Computed values

| crystal | space group | functional | maximum magnetic moment on an individual atom [μB] | net magnetization [T] | ferromagnetic stabilization energy relative to the lowest competing magnetic order [meV per magnetic atom] | measured |
|---|---|---|---|---|---|---|
| CuFe(CO3)2 | P-1, no. 2 | r2SCAN+U+rVV10 | 3.45 | 0.00 | -5 | - |
| 9R-BaMnO3 | - | r2SCAN+U | 2.57 | 0.00 | -64 | BaMnO3 (P63/mmc): ordered moment = 1.31 μB (for Mn, 1.7 K, neutron powder diffraction) |